Computed values

DFT-r2SCAN gives YZrCo<sub>2</sub>Al (space group Imm2) a magnetic moment per atom of 0.21 Bohr magnetons per atom. DFT-HSE06 predicts that Fe<sub>3</sub>In (space group Pm-3m) has a magnetic moment per atom of 2.16 Bohr magnetons per atom. DFT-r2SCAN gives EuTi(PO<sub>4</sub>)<sub>2</sub> (space group C2) a magnetic moment per atom of 0.58 Bohr magnetons per atom. DFT-r2SCAN gives MgCo4In (space group F-43m) a magnetic moment per atom of 1.18 Bohr magnetons per atom. r2SCAN+rVV10 predicts that NaAlSn5 (space group P21) has a magnetic moment per atom of 0.00 Bohr magnetons per atom. r2SCAN+U predicts that YCrWO6 (space group Pna21) has a magnetic moment per atom of 0.00 Bohr magnetons per atom. DFT-r2SCAN gives Ni<sub>6</sub>GaSb (space group P4/mmm) a magnetic moment per atom of 0.00 Bohr magnetons per atom. DFT-r2SCAN predicts that Mn<sub>2</sub>Au<sub>2</sub>OS<sub>3</sub> (space group P3m1) (remark: the magnetic order is undecided) has a magnetic moment per atom of 0.00 Bohr magnetons per atom. r2SCAN+rVV10 predicts that Ge<sub>4</sub>TeS<sub>3</sub> (space group P-1) has a magnetic moment per atom of 0.00 Bohr magnetons per atom. DFT-r2SCAN predicts that MgCo<sub>6</sub>Zn<sub>6</sub> (space group Immm) has a magnetic moment per atom of 0.68 Bohr magnetons per atom. DFT-r2SCAN predicts that double perovskite Ba<sub>2</sub>CdReO<sub>6</sub> has a magnetic moment per atom of 0.10 Bohr magnetons per atom. When Ba2CdReO6 (I4/m) is measured, the saturation moment per atom is 0.021 μB (polycrystal, 2 K, magnetometry at 7 T). r2SCAN+U+rVV10 gives LuWO<sub>4</sub> (space group P2/c) a magnetic moment per atom of 0.00 Bohr magnetons per atom. r2SCAN+U gives NaCuAsO<sub>4</sub> (space group P2<sub>1</sub>/c) a magnetic moment per atom of 0.00 Bohr magnetons per atom. DFT-r2SCAN gives Be6SiC4 (space group R3m) a magnetic moment per atom of 0.00 Bohr magnetons per atom. DFT-r2SCAN gives GdCu<sub>4</sub>Au (space group F-43m) a magnetic moment per atom of 1.22 Bohr magnetons per atom. PBEsol+SOC predicts that NdRuSi3 (space group I4mm) has a magnetic moment per atom of 0.64 Bohr magnetons per atom.